{"compound": "Li2PtAu", "space_group": "P4/mmm", "method": "PBEsol", "average volume per atom [A^3/atom]": 13.8}
{"compound": "Al3CuIr", "space_group": "P3m1", "method": "PBE", "average volume per atom [A^3/atom]": 15.7}
{"compound": "Pt2RbS3", "space_group": "R-3m", "method": "r2SCAN", "average volume per atom [A^3/atom]": 24.5}
{"compound": "PbFI", "space_group": "P4/nmm", "expt.": "volume = 26.33 Å³/atom (293 K, diffraction)", "method": "PBEsol", "average volume per atom [A^3/atom]": 26.2}
{"compound": "Rh3Cu", "space_group": "Pm-3m", "method": "PBE", "average volume per atom [A^3/atom]": 13.8}
{"compound": "InS", "space_group": "I4/mmm", "expt.": "InS (Pnnm): volume = 23.29 Å³/atom (diffraction)", "method": "r2SCAN+rVV10", "average volume per atom [A^3/atom]": 22.0}
{"compound": "Ir2CoFe", "space_group": "Pmma", "method": "r2SCAN", "average volume per atom [A^3/atom]": 13.0}
{"compound": "rock-salt GeS", "space_group": "Fm-3m", "expt.": "GeS (Pnma): volume = 20.54 Å³/atom (diffraction)", "method": "PBEsol", "average volume per atom [A^3/atom]": 19.0}
{"compound": "cubic BAs", "expt.": "volume = 13.63 Å³/atom (diffraction)", "method": "SCAN", "average volume per atom [A^3/atom]": 13.6}
{"compound": "SnBaS3", "space_group": "Pnma", "method": "PBE", "average volume per atom [A^3/atom]": 25.3}
{"compound": "PbZr2Li", "space_group": "F-43m", "method": "r2SCAN", "average volume per atom [A^3/atom]": 22.6}
{"compound": "Tl5Te3", "space_group": "I4/mcm", "expt.": "volume = 31.44 Å³/atom (diffraction)", "method": "r2SCAN+rVV10", "average volume per atom [A^3/atom]": 33.1}